Within HSE06 hybrid DFT, Mg2Cd2S3Te (space group Cmmm) is found to have a wavenumber of the lowest-lying optical phonon at the Brillouin zone centre (negative if imaginary) of -28.13 cm^-1.
Within PET-OMAD-S (machine-learned potential), Mg5Y (space group Cmmm) is found to have a wavenumber of the lowest-lying optical phonon at the Brillouin zone centre (negative if imaginary) of 136.5 cm^-1.
Within r2SCAN meta-GGA, rhombohedral Sc2SbTe (space group R-3m, #166) is found to have a wavenumber of the lowest-lying optical phonon at the Brillouin zone centre (negative if imaginary) of 114.1 cm^-1, a phonon-limited in-plane resistivity ρab at room temperature of 23.69 micro-ohm cm, a ρph(300 K) along c of 27.57 micro-ohm cm, an electron-phonon coupling constant λ of 0.278 and a mean free path le of conduction electrons at room temperature of 7.057 nm.
BaCaZnTe3 (space group Cmcm) was studied in DFT (PBEsol), where its wavenumber of the lowest-lying optical phonon at the Brillouin zone centre (negative if imaginary) equals 25.54 cm^-1, its mean electronic dielectric constant ε∞ equals 7.658 and its static refractive index n(0) averaged over directions equals 2.767.
rhombohedral NiCoGe2Si2 (space group R-3m, #166) was studied in SevenNet-0 (machine-learned potential), where its wavenumber of the lowest-lying optical phonon at the Brillouin zone centre (negative if imaginary) equals 68.20 cm^-1.
Within HISS, cubic InPd2Cu (space group Fm-3m, #225) (using the HfPd2In cell parameters) is found to have a wavenumber of the lowest-lying optical phonon at the Brillouin zone centre (negative if imaginary) of 76.98 cm^-1.
Within DFT (PBEsol), orthorhombic ordered Sr0.5Ca0.5HfO3 (space group Imm2, #44) is found to have a wavenumber of the lowest-lying optical phonon at the Brillouin zone centre (negative if imaginary) of 29.19 cm^-1, a mean electronic dielectric constant ε∞ of 4.469 and a static refractive index n(0) averaged over directions of 2.114.
Within HSE06+D3, trigonal Ti3TeO5 (space group P31m, #157) is found to have a wavenumber of the lowest-lying optical phonon at the Brillouin zone centre (negative if imaginary) of 94.29 cm^-1.
Within DFT (PBEsol), tetragonal In4GaPd (space group P4/mmm, #123) is found to have a wavenumber of the lowest-lying optical phonon at the Brillouin zone centre (negative if imaginary) of 64.56 cm^-1, a phonon-limited in-plane resistivity ρab at room temperature of 10.79 micro-ohm cm, a ρph(300 K) along c of 11.36 micro-ohm cm, an electron-phonon coupling constant λ of 0.414 and a mean free path le of conduction electrons at room temperature of 11.98 nm.
Within PET-OMAD-S (machine-learned potential), monoclinic Zr4Hf2B3C (space group C2, #5) is found to have a wavenumber of the lowest-lying optical phonon at the Brillouin zone centre (negative if imaginary) of 74.74 cm^-1.
orthorhombic Ga2InNAs2 (space group Imm2, #44) was studied in PET-MAD-S 1.6 (machine-learned potential), where its wavenumber of the lowest-lying optical phonon at the Brillouin zone centre (negative if imaginary) equals 67.53 cm^-1.
Nb2Ta2GeSi (space group P4mm) was studied in r2SCAN meta-GGA, where its wavenumber of the lowest-lying optical phonon at the Brillouin zone centre (negative if imaginary) equals 96.88 cm^-1.
Within r2SCAN meta-GGA, trigonal MoCaAsO6 (space group P312, #149) is found to have a wavenumber of the lowest-lying optical phonon at the Brillouin zone centre (negative if imaginary) of 123.4 cm^-1.
Within r2SCAN meta-GGA, Au3NbSe4 (space group P-43m) is found to have a wavenumber of the lowest-lying optical phonon at the Brillouin zone centre (negative if imaginary) of 28.20 cm^-1.
trigonal Zn4Hg2SeTe5 (space group P3m1, #156) was studied in SOGGA, where its wavenumber of the lowest-lying optical phonon at the Brillouin zone centre (negative if imaginary) equals 18.20 cm^-1.
Within PET-MAD-S 1.6 (machine-learned potential), Ta2AlC MAX phase (space group P63/mmc) (-3% biaxial strain in the (11-20) plane) is found to have a wavenumber of the lowest-lying optical phonon at the Brillouin zone centre (negative if imaginary) of 64.91 cm^-1.
Within SevenNet-l3i5 (machine-learned potential), tetragonal ordered Cs0.5Rb1.5S (space group P-4m2, #115) is found to have a wavenumber of the lowest-lying optical phonon at the Brillouin zone centre (negative if imaginary) of 27.16 cm^-1.
Within HSE06 hybrid DFT, HfZr2Cu (space group P4/mmm) (+1.6% biaxial strain in the (001) plane, other dimensions held) is found to have a wavenumber of the lowest-lying optical phonon at the Brillouin zone centre (negative if imaginary) of 96.15 cm^-1.
Within DFT (PBEsol), cubic TiMg6O8 (space group Fm-3m, #225) (ε_[001] = +2%, uniaxial) is found to have a wavenumber of the lowest-lying optical phonon at the Brillouin zone centre (negative if imaginary) of 176.1 cm^-1.
Within PET-OMat-S+D3(BJ) (machine-learned potential), SbNS2F6 (space group C2/m) is found to have a wavenumber of the lowest-lying optical phonon at the Brillouin zone centre (negative if imaginary) of 32.68 cm^-1.
Within r2SCAN meta-GGA, kesterite-type CZTS is found to have a wavenumber of the lowest-lying optical phonon at the Brillouin zone centre (negative if imaginary) of 77.13 cm^-1, a mean phonon thermal conductivity κph at a temperature of 300 K of 9.622 W/m·K, an in-plane (⊥ c) lattice thermal conductivity at room temperature of 9.610 W/m·K, a κL,c(300 K) of 9.647 W/m·K and an average lattice thermal conductivity of the isotopically pure crystal at room temperature of 9.730 W/m·K. Experiment gives Cu2ZnSnS4 (I-4) a thermal conductivity of 5.1 W/(m K) (single crystal, 295 K, 3-omega method) and a thermal conductivity of 4.72 W/(m K) (300 K).
Within PET-OMat-S (machine-learned potential), tetragonal LiAu4 (space group I4/mmm, #139) is found to have a wavenumber of the lowest-lying optical phonon at the Brillouin zone centre (negative if imaginary) of 38.72 cm^-1.
rhombohedral B4PAsSb2 (space group R3m, #160) (ε_[11-20] = +1%, uniaxial) was studied in PET-OMAD-S+D3(BJ) (machine-learned potential), where its wavenumber of the lowest-lying optical phonon at the Brillouin zone centre (negative if imaginary) equals 74.65 cm^-1.
rhombohedral OsRbF6 (space group R-3, #148) was studied in SevenNet-0 (machine-learned potential), where its wavenumber of the lowest-lying optical phonon at the Brillouin zone centre (negative if imaginary) equals 58.29 cm^-1.
Within r2SCAN meta-GGA, trigonal cesium hexafluorozirconate (space group P-3m1, #164) is found to have a wavenumber of the lowest-lying optical phonon at the Brillouin zone centre (negative if imaginary) of 58.55 cm^-1.
BiF3 (space group Cmcm) was studied in rVV10, where its wavenumber of the lowest-lying optical phonon at the Brillouin zone centre (negative if imaginary) equals 44.44 cm^-1.
Within DFT (PBEsol), La10PN (space group P2/m) is found to have a wavenumber of the lowest-lying optical phonon at the Brillouin zone centre (negative if imaginary) of 15.94 cm^-1.
tetragonal HfTi3CN3 (space group P4mm, #99) was studied in MACE-MPA-0 (machine-learned potential), where its wavenumber of the lowest-lying optical phonon at the Brillouin zone centre (negative if imaginary) equals 120.6 cm^-1.
triclinic Ga5InSb4As2 (space group P1, #1) was studied in r2SCAN meta-GGA, where its wavenumber of the lowest-lying optical phonon at the Brillouin zone centre (negative if imaginary) equals 46.82 cm^-1.
Within PET-OMAD-S (machine-learned potential), tetragonal BiAg3Te4 (space group I-42m, #121) is found to have a wavenumber of the lowest-lying optical phonon at the Brillouin zone centre (negative if imaginary) of 25.84 cm^-1.
trigonal InGa3N3As (space group P3m1, #156) was studied in DFT (PBEsol), where its wavenumber of the lowest-lying optical phonon at the Brillouin zone centre (negative if imaginary) equals 29.39 cm^-1.
orthorhombic AlV5 (space group Cmmm, #65) (at 5 GPa) was studied in r2SCAN meta-GGA, where its wavenumber of the lowest-lying optical phonon at the Brillouin zone centre (negative if imaginary) equals 155.2 cm^-1.